Calculated properties

HSE06 gives HgBeS2 (I-42d) a calculated band gap of 2.49 eV.
r²SCAN+rVV10 shifted to the HSE06 gap predicts that C10H18CuN6S2 (P-1) has a calculated onset above band gap of 0.09 eV, an onset of direct absorption at 10 per μm of 2.70 eV, a direct absorption at 589 nm of 0.00 per μm and an efficiency of an ideal solar cell 0.5 μm thick by direct absorption of 14.4 %.
Experimentally, unstrained MnPd3 (I4/mmm) has a volume of 14.83 Å³/atom (diffraction). PBEsol gives D023 MnPd3 (biaxial ε∥ = -1.5%, (001) plane) a volume of 14.2 Å³/atom.
r²SCAN+rVV10 predicts that BaOsO4I (C2/m) has an electron effective mass of 8.10 m_e.
the study of a defect (r²SCAN, along one configuration coordinate) predicts that In substituting for Ni in Mg6NiO8 (Fm-3m) has a width of the defect's emission band at half its height, at 300 K of 0.47 eV and a defect's Huang-Rhys factor of 7.3.
SevenNet-0 (machine-learned potential) predicts that Ti2CoSi2 (P4/mbm) (remark: without LO-TO splitting) has a highest zone-center phonon of 431 cm-1.
PBEsol predicts that the ZrPtGa2 (001) surface (Pnma) (4.9 Å thick layer) has a calculated band gap of 0.00 eV.
r2SCAN gives Y4C2Te (Cmcm) (remark: metallic, and in good metals electrons carry most of the heat) a bulk over shear modulus of 1.56, a longitudinal sound speed of 5.46 km/s, a transverse sound speed of 3.21 km/s, a mean sound speed of 3.55 km/s, a Debye temperature of 380 K and a minimum lattice thermal conductivity of 0.85 W/(m K).